Computed values

According to r2SCAN, CaBe2N2 (space group I4/mcm) (at 600 K) has a wavenumber below which vibrational modes carry 50% of the heat current of 300 cm^-1 and a wavenumber below which vibrational modes carry 90% of the heat current of 613 cm^-1.
As measured, Sb2O5 (C2/c) has a = 12.65, b = 4.78, c = 5.42 Å (powder, X-ray diffraction, on the paper's own axes). At the MS2 level, Sb<sub>2</sub>O<sub>5</sub> (space group C2/c) shows an a-axis lattice constant of 12.725 angstrom, a unit-cell parameter b of 4.833 angstrom, a unit-cell edge length c of 5.475 angstrom and a unit-cell angle β of 103.65 degrees.
At the r2SCAN level, Ti<sub>4</sub>MoBi (space group C2/m) (remark: metallic, and in good metals electrons carry most of the heat) shows a Pugh ratio (K/G) of 2.00, a speed of sound (longitudinal) of 5.28 km/s, a v<sub>t</sub> of 2.89 km/s, a mean sound speed of 3.23 km/s, a characteristic Debye temperature Θ of 368 K and a κ<sub>min</sub> of 0.91 W/(m·K).
At the r2SCAN level, Fe2Si (space group Cmcm) shows a volume magnetization μ<sub>0M</sub> of 1.55 T and a spin polarization of the density of states at the Fermi level of -49 %.
At the PBEsol level, BaTiSe3 (space group P63/mmc) (+2% uniaxial strain along [0001]) shows an electronic DOS in a window of about ±0.2 eV centered on the Fermi energy of 0.337 states/eV per atom, an E(ε) − E(0) of 2.559 meV per atom and a stress along the uniaxial loading direction (positive for tension) of 1.759 GPa.
At the r2SCAN level, a neutral H interstitial (H<sub>i</sub>) in MgCd<sub>6</sub>ZnSe<sub>8</sub> (space group I-4m2) (calculated in a cell of 32 atoms) shows a max. displacement of host atoms of 0.574 angstrom.
According to HSE06, Ba<sub>4</sub>O<sub>3</sub> (space group P-43m) (+2.4% equibiaxial strain in (111)) has a min. optical phonon freq. at Γ (imag. as negative) of 78.13 cm^-1.
According to r2SCAN, ScMgIr<sub>2</sub> (space group P4/mmm) has a density of states at the Fermi level with spin-orbit coupling of 0.33 per eV per atom and an E<sub>coh</sub> (SOC) of 5.36 eV per atom.